crystal & symmetry & case & method & remark & result & lab value \\
\hline
LaBiGeO5 & Cc & - & HSE06 hybrid DFT & - & computed band gap 3.43 eV & - \\
KSnAs & P63mc & - & rSCAN & doubtful: it includes the strain energy of another functional's geometry & formation energy -0.48 eV per atom & - \\
CuFeCl4 & Cmcm & - & r²SCAN+U+rVV10 & - & volume 21.4 Å³ per atom & - \\
zinc-blende CdSe & - & - & r2SCAN meta-GGA & - & volume 28.9 Å³ per atom & CdSe (P63mc): volume 28.05 Å³/atom (diffraction) \\
Mg2Ni3Sn & P63/mmc & - & r2SCAN meta-GGA & - & density 6.40 g/cm³; cohesive energy 3.66 eV/atom; states at Fermi level 0.44 per eV per atom & - \\
SrMg2Ag2 & I4/mmm & - & phonons alone in r²SCAN, at 300 K & - & mean free path of electrons at 300 K in r2SCAN 14.2 nm & - \\
BaNb2WSe6 & P-6 & - & r2SCAN meta-GGA & - & volume 25.7 Å³ per atom & - \\
Tl2CaO4 & Fd-3m & - & HSE06 hybrid DFT & - & computed band gap 2.02 eV & - \\
RbRh2As2 & I4/mmm & - & r²SCAN+rVV10 & - & volume 22.1 Å³ per atom & - \\
Ca3Pu2Pb3 & P63/mcm & - & r²SCAN+rVV10 & - & density 8.12 g/cm³; energy above competing phases 50 meV/atom; cohesive energy 3.47 eV/atom; states at Fermi level 0.90 per eV per atom & - \\
Heusler HfNi2Al & Fm-3m & - & DFT (PBEsol) & - & elastic constant C44 56.88 GPa; Poisson's ratio (Hill average) 0.363; longitudinal speed of sound in a polycrystal 4.989 km/s; transverse speed of sound in a polycrystal 2.316 km/s; elastic Debye temperature 325.2 K & Debye temperature 287 K (Heusler) \\
Cs2HgSnTe4 & I-42m & - & r²SCAN+rVV10 & - & density 5.86 g/cm³; energy above competing phases -25 meV/atom; cohesive energy 2.70 eV/atom & - \\
ThNi2Ge2 & I4/mmm & - & r²SCAN+rVV10 & - & density 9.90 g/cm³; energy above competing phases 23 meV/atom; cohesive energy 5.61 eV/atom; states at Fermi level 0.49 per eV per atom & - \\
BPH3F5 & R3m & - & r²SCAN+D4 & - & magnetic moment 0.00 μB per atom & - \\
Li4MgP2 & Pmm2 & - & r2SCAN meta-GGA & - & magnetic moment 0.00 μB per atom & - \\
Li2TaAs2 & P-3m1 & - & r2SCAN meta-GGA & - & density 6.71 g/cm³; cohesive energy 3.96 eV/atom; states at Fermi level 0.45 per eV per atom & - \\
Ru: the Ru(0001) surface with 2 Cl and 1 Cu added, and 1 Ru removed, structure 6a8b1d & - & - & our DFT code (PBEsol) & - & energy from the start -0.33 eV & - \\
Y2ScVO6 & P21/c & - & DFT (PBE) & - & volume 11.9 Å³ per atom & - \\
In2NSb & P-4m2 & - & TPSS & - & density of states within about 0.2 eV of the Fermi level 0.426 states/eV per atom; mean Fermi velocity 5.282 10⁵ m/s & - \\
GaB2F7 & P1 & - & r²SCAN+D4 & - & formation energy -2.78 eV per atom & - \\
NiAs-type TiAs & P63/mmc & - & r2SCAN meta-GGA & - & volume 17.6 Å³ per atom & - \\
orthorhombic CaTiO3 & Pnma & gap: G0W0, wavelength: 589, thickness: 500 & r²SCAN with independent particles and G0W0's gap, where absorption reaches 1 per μm & - & photon energy at which absorption reaches 1 per μm 4.29 eV & - \\
Lu2GaAlO6 & P31m & - & HSE06 hybrid DFT & - & computed band gap 4.89 eV & - \\
diamond (C), doped with 10^18.8 cm⁻³ B, grown at 1700 °C & - & - & VASP (PBEsol) & - & log10 of the holes per cm³ 17.50; log10 of the solubility per cm³ 20.32; supersaturation -1.24 eV & - \\